DFT results

When LiSnAs (R-3m) is calculated with mBEEF, the formation energy is -0.4 eV/atom.

In the lab, Ca5(BO3)3F (Cm) shows a volume of 12.59 Å³/atom (diffraction). We ran r2SCAN meta-GGA on Ca$_{5}$(BO$_{3}$)$_{3}$F (Cm) and found that its volume is 13 Å³/atom.

When YCuS$_{2}$(001) with a PbTi$_{3}$O$_{7}$(101) overlayer is calculated with r2SCAN+rVV10 with HSE06 band edges, the valence offset (film less substrate) is -1.99 eV and the conduction offset (film less substrate) is -1.35 eV.

We ran r2SCAN meta-GGA on He$_{\mathrm{i}}$ migration in Ni (Fm$\bar{3}$m) (fcc) and found that its migration barrier (in all three dimensions) is 0.17 eV.

We ran r2SCAN meta-GGA on AgY3N (Imma, #74) and found that its elastic constant (C11) is 148 GPa, its elastic constant (C12) is 64.5 GPa, its elastic constant (C13) is 45.5 GPa, its elastic constant (C22) is 138 GPa, its elastic constant (C23) is 68.7 GPa and its elastic constant (C33) is 166 GPa.

We ran r2SCAN meta-GGA on Ru$_{4}$BeSi$_{3}$ (I4/mmm) and found that its volume is 12 Å³/atom.

When glassy SnZnInO$_{x}$ (Sn:Zn:In = 75:15:10) is calculated with r2SCAN with HSE06's shift (remark: a learned potential made the glass), the refractive index at 633 nm is 2.095.

We ran r2SCAN meta-GGA on PrZn$_{3}$As$_{3}$ (P6$_{3}$/mmc) and found that its formation energy is -0.7 eV/atom.

We ran r2SCAN+U+rVV10 on FeIBr$_{5}$ (C2/c) and found that its states at Fermi level with spin-orbit coupling is 0.23 per eV per atom.

When Ba3SrSb2O9 (P-1) (at 300 K) is calculated with r2SCAN meta-GGA, the lattice thermal conductivity (a) is 0.76 W/(m K), the lattice thermal conductivity (b) is 0.80 W/(m K) and the lattice thermal conductivity (c) is 0.81 W/(m K).

We ran r2SCAN+rVV10 on In$_{4}$Se$_{3}$(010)/PrOBr(001) and found that its work of separation is 0.25 J/m², its shortest distance across is 3.39 Å and its interface dipole is -0.23 eV.

We ran r2SCAN meta-GGA on Nb$_{12}$PtGa$_{3}$ (Pmmm) and found that its states at the Fermi level is 1.14 per eV per atom.

We ran r2SCAN+rVV10 on K3Er2ScSe6 (C2/m) and found that its nearest neighbours (Sc–Se) is 2.75 Å, its nearest neighbours (Er–Se) is 2.84 Å and its nearest neighbours (K–Se) is 3.23 Å.

When Ba2Mg3H10 (C2/m) is calculated with r2SCAN meta-GGA, the static dielectric constant is 14.

When CaBi$_{4}$Cu$_{3}$O$_{12}$ (Im$\bar{3}$) is calculated with r2SCAN meta-GGA, the magnetic moment is 0.0 μB/atom.

When YFeCo$_{3}$B (P6/mmm) is calculated with r2SCAN meta-GGA, the states at the Fermi level per eV per atom of its element (Y 4d) is 0.34, the states at the Fermi level per eV per atom of its element (Fe 3d) is 0.38, the states at the Fermi level per eV per atom of its element (Co 3d) is 0.95 and the states at the Fermi level per eV per atom of its element (B 2p) is 0.16.

We ran r2SCAN+U on MgNiCo$_{3}$O$_{8}$ (R$\bar{3}$m) (temperature: 600 K) and found that its median speed (heat carriers along the worst direction) is 2.5 km/s and its median lifetime (heat carriers along the worst direction) is 8.2 ps.

We ran r2SCAN+rVV10 shifted to the HSE06 gap on C12H15FN2O4 (C2) and found that its refractive index at 589 nm (nearly perpendicular to the ab plane) is 1.57, its refractive index at 589 nm (along b) is 1.73 and its refractive index at 589 nm (at 7° from a) is 1.89.

We ran r2SCAN+rVV10 on the HfSnSe$_{3}$ (01$\bar{1}$5) surface (R$\bar{3}$) and found that its surface energy is 0.4 J/m2.

We ran r2SCAN meta-GGA on Cu$_{6}$AuGe$_{2}$ (P$\bar{6}$2m) and found that its resistivity times mean free path along worst axis is 13.6 ×10⁻¹⁶ Ω m².

When Cd3Mg2SeTe4 (I-4m2) is calculated with MGGAC, the calculated smallest direct gap is 2.437 eV.

When Co$_{\mathrm{i}}$ migration in BeO (P6$_{3}$mc) (wurtzite, net charge 0, unpaired electrons: 1) is calculated with r2SCAN meta-GGA, the migration barrier (within the (0 0 1) plane) is 0.40 eV and the upper bound on the migration barrier (in all three dimensions) is 1.15 eV.

We ran r2SCAN meta-GGA on ordered Cd$_{0.5}$Zn$_{0.5}$S (Pna2$_{1}$) (remark: without LO-TO splitting) and found that its highest zone-center phonon is 325 cm-1.

We ran r2SCAN meta-GGA on ordered V$_{2}$Ga$_{2.5}$Al$_{0.5}$ (P4/m) and found that its bulk modulus is 122 GPa.

When germanium replacing aluminum in wurtzite AlN is calculated with PBE0, the metastable transition level above valence band (+1/0) is 5.63 eV and the metastable transition level above valence band (0/-1) is 4.67 eV.

We ran r2SCAN+rVV10 on HgSn$_{2}$As$_{2}$ (R$\bar{3}$m) and found that its states at the Fermi level is 0.29 per eV per atom.

When CdNi (R-3m) is calculated with r2SCAN meta-GGA, the resistivity times mean free path, ρλ (along c) is 9.090 10⁻¹⁶ Ω m².

We ran r2SCAN + SOC on mobile holes (h⁺) in Sr$_{6}$Se$_{5}$ (C2/m) (remark: The undoped crystal's own electrons and holes change the coefficient by 10 μV/K or more up to 10¹⁸ per cm³ at 300 K, up to 10²⁰ at 600 K and up to 10²⁰ at 900 K, and the second set's often at heavier doping and lower temperature too. Those values, of which some even have their sign reversed, hang on the gap, and on giving electrons and holes the same relaxation time. r2SCAN usually makes a gap too narrow. HSE06 gives these bands a gap of 0.71 eV) and found that its Seebeck coefficient at 300 K (doping 1e+18 per cm³) is 718 μV/K, its Seebeck coefficient at 300 K (doping 1e+19 per cm³) is 535 μV/K, its Seebeck coefficient at 300 K (doping 1e+20 per cm³) is 337 μV/K and its Seebeck coefficient at 300 K (doping 1e+21 per cm³) is 138 μV/K.

We ran r2SCAN meta-GGA on LaOsSi3 (I4mm) (-2% biaxial strain in the (001) plane) (remark: without LO-TO splitting) and found that its highest zone-center phonon is 408 cm-1.

We ran rVV10 on IrSnSe$_{4}$ (C2/m) and found that its bulk modulus is 46 GPa.

We ran r2SCAN+rVV10 on Cs$_{3}$P$_{7}$ (P4$_{1}$) and found that its hole mass (in the ab plane) is 11 m_e and its hole mass (along c) is 13 m_e.

When Cs$_{3}$RbHg$_{2}$Sn$_{2}$ (Pm) is calculated with r2SCAN meta-GGA, the electron mass (at 11° from [10−1]) is 0.51 m_e, the electron mass (at 8° from [101]) is 0.96 m_e and the electron mass (along b) is 1.1 m_e.